DFT results

| formula | space group | expt. | theory | remark | bulk modulus [GPa] |
|---|---|---|---|---|---|
| HfCo3Al2 | P-3m1, trigonal | - | r²SCAN | - | 164 |
| Ti3WCu2 | P4/mmm, tetragonal | - | r²SCAN | - | 149 |
| La4ZrN5 | I4, tetragonal | - | r²SCAN | - | 127 |
| HfPtCu4 | F-43m, cubic | - | PBEsol | - | 196 |
| ordered Hf0.8Ti0.2C | I4/m, tetragonal | - | r²SCAN | - | 246 |
| LaYRhGa | Amm2 | - | r²SCAN | - | 73 |
| MnPt7 | Fm-3m, cubic | - | r²SCAN | - | 249 |
| VCrAl | P3m1, trigonal | - | r²SCAN | - | 110 |
| ordered Mg0.75Hg0.25Se | Pm-3m, cubic | - | r2SCAN+rVV10 | - | 70 |
| Ti2PS2 | R-3m, rhombohedral | - | r2SCAN+rVV10 | - | 56 |
| ScMgZr2C | P4/mmm, tetragonal | - | r²SCAN | - | 112 |
| Sc2AlCo3 | R-3m, rhombohedral | - | HSE06 | doubtful: it relaxed to a cell whose proportions differ from the given one's by over 8% | 142 |
| beta-GaSe | - | GaSe (P-6m2): bulk modulus 34 GPa (give or take 2, by compression) | r2SCAN+rVV10 | - | 32 |
| SrCaPdZn | R3m, rhombohedral | - | r2SCAN+rVV10 | - | 29 |
| Ca3Cu4Zn4 | Immm, orthorhombic | - | r²SCAN | - | 63 |
| Ni3Sn4 | C2/m, monoclinic | - | r2SCAN+D4 | - | 116 |
| GeSiSe3 | C2/m, monoclinic | - | r2SCAN+rVV10 | - | 25 |
| Zr3Mo3C4 | C2 | - | PET-OMAD-S (machine-learned potential) | - | 223 |
| PtNi2Ga | I-4m2, tetragonal | - | MACE-MPA-0 (machine-learned potential) | - | 189 |
| Ta2MoSe6 | C2/m, monoclinic | - | r2SCAN+rVV10 | - | 42 |
| La2FePtO6 | P-1 | - | r2SCAN+U | - | 157 |
| Al2Ge4O11 | P-1, triclinic | - | r2SCAN+D4 | - | 52 |
| Ba4CuAu3As4 | Imm2, orthorhombic | - | MACE-MPA-0 (machine-learned potential) | - | 52 |
| NaZn2AlS4 | I-42m, tetragonal | - | r2SCAN+rVV10 | - | 65 |
| Ga2AlTe3 | C2/m, monoclinic | - | r2SCAN+rVV10 | - | 23 |
| nevskite (BiSe) | P-3m1 | - | r2SCAN+rVV10 | - | 36 |
| LaTh2ON3 | R-3m | - | r2SCAN+rVV10 | - | 150 |
| Sc7GaS5 | Cmcm, orthorhombic | - | r²SCAN | - | 98 |
| Ba2SrGaO | P4/mmm, tetragonal | - | LDA | - | 45 |
| Ca4TiN4 | P-1, triclinic | - | r²SCAN | - | 97 |
| Zr3NiRh2Zn3 | P-62m, hexagonal | - | r²SCAN | - | 150 |
| C20H8CoN6S8 | P-1, triclinic | - | r2SCAN+rVV10 | - | 13 |